Simulation summary

HSE06 run on Co₂Ge₃O₈ (C2/m) finished: computed band gap = 3.7 eV
HSE06 run on TcHfSr₂O₆ (Fm3̄m) finished: computed band gap = 2.2 eV
HSE06 run on Al₂PbGeO₆ (C2/c) finished: computed band gap = 5.1 eV
PBEsol+DMFT run on rosiaite-type manganese antimonate (112̄0) surface, 7.8 Å film finished: computed band gap = 1.9 eV; vs lab value: MnSb2O6 (P321): band gap = 1.78 eV (nanostructure, photoacoustic spectroscopy)
GW (G0W0@r2SCAN) run on Ba2SrZr2SnO9 (P-3m1) finished: computed band gap = 5.7 eV
LDA run on niobium diselenide (Pa3̄) finished: computed band gap = 0.0 eV; vs lab value: NbSe2 (2H, P63/mmc): band gap = 0 eV (a metal, no gap)
r2SCAN+U+rVV10 run on HfNiBi₂O₆ (P2₁/c) finished: computed band gap = 3.2 eV
r2SCAN+rVV10 run on AuBaF (Cmcm) finished: computed band gap = 0.0 eV
HSE06 run on MnNa₂I₅ (Cm) finished: computed band gap = 0.1 eV
HSE06 run on C₅H₅CoN₂S₂ (P2₁/c) finished: computed band gap = 2.9 eV
HSE06 run on YH₂Cl (R3̄m) finished: computed band gap = 2.5 eV
HSE06 run on WTaGeSi3 (Amm2) finished: computed band gap = 0.0 eV
r2SCAN+rVV10 run on Hg₄PoTe₃ (Cm) finished: computed band gap = 0.4 eV
r2SCAN run on Fe2Co5Si (Pbam) finished: computed band gap = 0.0 eV
r2SCAN run on ordered W₁.₅Mo₁.₅Al (Pmm2) finished: computed band gap = 0.0 eV
r2SCAN+rVV10 run on SnRb₂As₂S₆ (P3̄) finished: computed band gap = 1.2 eV
r2SCAN+rVV10 run on MoReS4 (Pmmn), sheet, 1 layer finished: computed band gap = 0.0 eV
PBEsol run on InSc₂Se (R3m) finished: computed band gap = 0.0 eV
r2SCAN run on Ga₂BaAs₂O₇ (R32) finished: computed band gap = 4.5 eV
HSE06 run on AlGa₂N₂P (Imm2), +1.6% biaxial strain in the (001) plane finished: computed band gap = 1.2 eV
r2SCAN run on Gd24ScGa7O48 (Cm) finished: computed band gap = 4.2 eV
r2SCAN run on Cu2SeS3 (Pm) finished: computed band gap = 0.0 eV
r2SCAN run on Ir₃MnCa₂ (R3̄m) finished: computed band gap = 0.0 eV
HSE06 run on Cd2NiTeO6 (P21/c) finished: computed band gap = 2.9 eV